{"compound": "RuPS", "space_group": "P21/c", "system": "interstitial H", "method": "r2SCAN with HSE06 band edges", "ZPL (h⁺ capture at q = 0) [eV]": 1.06, "lattice relaxation energy for hole capture by the 0 charge state [eV]": 0.32, "PL peak position for radiative hole capture by the 0 charge state [eV]": 0.75, "emission linewidth at 300 K for hole capture by the 0 charge state [eV]": 0.36}
{"compound": "La3(TeO6)(BO3)", "space_group": "P63", "system": "holes", "method": "HSE06+SOC", "remark": "The holes are so heavy that they may hop rather than move in bands, which the calculation assumes", "Seebeck coefficient α for a doping density of 1e+18/cm³ at 600 K [μV K⁻¹]": 860, "Seebeck coefficient α for a doping density of 1e+19/cm³ at 600 K [μV K⁻¹]": 662, "Seebeck coefficient α for a doping density of 1e+20/cm³ at 600 K [μV K⁻¹]": 464, "Seebeck coefficient α for a doping density of 1e+21/cm³ at 600 K [μV K⁻¹]": 268}
{"compound": "Tl2CaThTe4", "space_group": "P2/m", "method": "r2SCAN+rVV10", "calculated energy gap [eV]": 1.0}
{"compound": "Cr2Rh3Zn", "space_group": "Pmmm", "method": "r2SCAN", "slope of ln(magnetic moment) vs. ln(volume)": 1.21, "bulk modulus [GPa]": 189}
{"compound": "La3LuBeS7", "space_group": "P63", "system": "at 300 K", "method": "r2SCAN", "frequency at which the normalised accumulated lattice thermal conductivity for 100 nm crystallites reaches 50% [cm^-1]": 41, "frequency at which the normalised accumulated lattice thermal conductivity for 100 nm crystallites reaches 90% [cm^-1]": 141}
{"compound": "xenotime HoPO4", "method": "LDA", "C33 [GPa]": 405, "C44 [GPa]": 81.4, "C66 [GPa]": 20.0}
{"compound": "Hf4CN2", "space_group": "P1", "system": "P1 order with 25% unlike pairs", "method": "PBEsol", "electronic density of states near the Fermi level (within about 0.4 eV) [states/eV per atom]": 0.287, "relative energy vs. C2/m ordering [meV per atom]": -21.68}
{"compound": "ZnZr(SO4)3", "space_group": "R3c", "method": "r2SCAN", "electron effective mass [m_e]": 4.50}
{"compound": "ScZr3", "space_group": "P-6m2", "system": "on the lattice of YZr3", "method": "PBEsol", "basal-plane ρ_e-ph at 300 K [μΩ cm]": 75.95, "phonon-limited resistivity along the c axis at 300 K [μΩ cm]": 123.4, "electron-phonon coupling strength λ": 0.486, "conduction-electron mean free path at 300 K [nm]": 2.815}
{"compound": "Fe3Pd", "space_group": "Immm", "method": "EAM (force field)", "arithmetic mean of the Voigt and Reuss shear moduli [GPa]": 68.74, "Young's modulus (Voigt–Reuss–Hill average) [GPa]": 183.1, "ν_H": 0.332, "speed of sound (longitudinal, polycrystalline) [km/s]": 5.435, "v_t (polycrystal) [km/s]": 2.726, "elastic-constant Debye temperature T_D [K]": 394.4}
{"compound": "WO3", "space_group": "P6", "method": "HSE06", "absolute Raman efficiency of the dominant line above 50 cm⁻¹ at the HSE06 level [10⁻⁹ per cm and steradian]": 1192.4, "HSE06 Raman efficiency summed over all non-longitudinal modes above 50 cm⁻¹ [10⁻⁹ per cm and steradian]": 7380.0, "integrated intensity of the strongest Raman mode normalized to the total spectral area, calculated with HSE06 [%]": 16, "HSE06 maximum zone-center phonon frequency without the non-analytical term correction [cm^-1]": 1029}
{"compound": "Cs3(B12H12)Cl", "space_group": "R-3m", "method": "r2SCAN shifted to the HSE06 gap", "zero-frequency electronic refractive index": 1.75, "electronic dielectric constant": 3.05, "n at 589 nm": 1.77, "long-wavelength birefringence": 0.003, "optical anisotropy Δn (589 nm)": 0.003, "constringence": 44}
{"compound": "Ti8VBi2", "space_group": "C2/m", "method": "r2SCAN", "slope of ln(magnetic moment) vs. ln(volume)": 4.10, "bulk modulus [GPa]": 92.9}
{"compound": "NdNi2Sn2", "space_group": "I4/mmm", "measured": "volume = 19.69 Å³/atom (diffraction)", "method": "r2SCAN", "average volume per atom [A^3/atom]": 20}
{"compound": "Hf2AuC", "space_group": "Cmcm", "method": "r2SCAN", "volume-normalised absorption cross-section of a small spherical particle in water over 400–700 nm [μm²/μm³]": 16, "volume-normalised absorption cross-section of a small spherical particle in water over 700–1350 nm [μm²/μm³]": 6.8}
{"compound": "rorisite (CaClF)", "space_group": "P4/nmm", "method": "r2SCAN", "frequency ω of the strongest infrared-active mode [cm^-1]": 252, "intensity of the strongest IR band [km/mol]": 403, "total infrared intensity [km/mol]": 851, "ω_LO,max [cm^-1]": 440}
{"compound": "Ca2Ni", "space_group": "Pnma", "method": "r2SCAN+rVV10", "energy per unit area required to peel a layer from the bulk [meV/Å²]": 60.6, "layer exfoliation energy (ΔE_exf) [meV per atom]": 239, "Fermi-level DOS of the isolated layer [per eV per atom]": 0.47, "monolayer work function [eV]": 2.99, "monolayer total magnetic moment [μB per formula unit]": 0.11}
{"compound": "Hf4PbSe8Te2", "space_group": "P3m1", "method": "rev-vdW-DF2", "average volume per atom [A^3/atom]": 27}
{"compound": "SrMgSbF(101) surface", "space_group": "P4/nmm", "system": "Sb termination above MgF, from the bulk band edges", "method": "r2SCAN", "surface ionization potential (IP) [eV]": 5.0}
{"compound": "CoMnTa2Te4", "space_group": "Pmn21", "method": "r2SCAN+rVV10", "ΔH_f [eV atom⁻¹]": -0.3}
{"compound": "Ga3NPSb", "space_group": "P3m1", "method": "mBEEF", "electronic density of states near the Fermi level (within about 0.2 eV) [states/eV per atom]": 0.144}
{"compound": "TiPdBi", "space_group": "I4/mmm", "method": "r2SCAN", "average Bader volume per Ti atom [Å³]": 11.7, "average Bader volume per Pd atom [Å³]": 21.4, "average Bader volume per Bi atom [Å³]": 27.7}
{"compound": "AgAsSe", "space_group": "Pnma", "method": "r2SCAN+rVV10", "interband ε_2 at 3 eV": 9.6, "interband ε_2 at 5 eV": 5.7}
{"compound": "NbV2Au2", "space_group": "I4/mmm", "method": "r2SCAN", "minimum niobium–vanadium bond distance d_min [angstrom]": 2.75, "minimum vanadium–gold bond distance d_min [angstrom]": 2.75}